{"formula": "2H-SiC", "sg": "P63mc", "case": "-1.5% biaxial strain in the (0001) plane", "xc": "GGA-PBEsol", "lowest optical phonon at the zone centre (negative if imaginary) [cm⁻¹]": 252.6, "mean electronic relative permittivity": 7.059, "long-wavelength refractive index (mean over directions)": 2.657, "birefringence (extraordinary less ordinary index)": 0.092, "lab value": "unstrained SiC (2H, P63mc): refractive index = 2.6686 (at 500 nm); unstrained SiC (P63mc): electronic permittivity = 6.51 (in the basal plane, long-wavelength limit of Cauchy fit to measured indices); unstrained SiC (phase not stated): size of the birefringence = 0.043 (single crystal, at 589 nm)"}
{"formula": "table salt", "case": "-1.5% isotropic strain within the (001) plane", "xc": "DFT-LDA", "lowest optical phonon at the zone centre (negative if imaginary) [cm⁻¹]": 185.0}
{"formula": "rutile stannic oxide", "xc": "GGA-PBEsol", "lowest optical phonon at the zone centre (negative if imaginary) [cm⁻¹]": 102.1}
{"formula": "Zr3Hf", "sg": "Pm-3m", "xc": "r²SCAN", "lowest optical phonon at the zone centre (negative if imaginary) [cm⁻¹]": 97.34, "electron-phonon coupling constant λ": 1.190, "electrons' mean free path at 300 K [nm]": 2.048}
{"formula": "Ag-Au-Sn compound AgAuSn", "sg": "I4/mmm, tetragonal", "xc": "PET-OMAD-S (machine-learned potential)", "lowest optical phonon at the zone centre (negative if imaginary) [cm⁻¹]": 40.95}
{"formula": "AlB2-type tantalum diboride", "sg": "P6/mmm, hexagonal", "case": "at 6 gigapascals", "xc": "GGA-PBE", "lowest optical phonon at the zone centre (negative if imaginary) [cm⁻¹]": 410.3}
{"formula": "ordered AlP0.75As0.25", "sg": "R3m, rhombohedral", "xc": "PET-MAD-S 1.6 (machine-learned potential)", "lowest optical phonon at the zone centre (negative if imaginary) [cm⁻¹]": 71.10, "mean lattice thermal conductivity at 300 K [W/(m K)]": 59.78, "lattice thermal conductivity across the c axis at 300 K [W/(m K)]": 72.18, "mean lattice thermal conductivity at 300 K with a single isotope of each element [W/(m K)]": 59.78}
{"formula": "magnesium germanium nitride", "sg": "P3m1, trigonal", "xc": "SevenNet-l3i5 (machine-learned potential)", "lowest optical phonon at the zone centre (negative if imaginary) [cm⁻¹]": 151.3}
{"formula": "hafnium tin carbide (HfSnC2)", "sg": "P-4m2, tetragonal", "xc": "PET-MAD-S 1.6 (machine-learned potential)", "lowest optical phonon at the zone centre (negative if imaginary) [cm⁻¹]": 129.5}
{"formula": "tetragonal silicon disulfide", "sg": "I-42d, tetragonal", "xc": "GGA-PBEsol", "lowest optical phonon at the zone centre (negative if imaginary) [cm⁻¹]": 114.7}
{"formula": "hexagonal sodium phosphide", "case": "-1% isotropic strain within the (0001) plane", "xc": "r²SCAN", "lowest optical phonon at the zone centre (negative if imaginary) [cm⁻¹]": 76.80}
{"formula": "Ag3In", "sg": "Pmm2", "xc": "GGA-PBEsol", "lowest optical phonon at the zone centre (negative if imaginary) [cm⁻¹]": 61.55}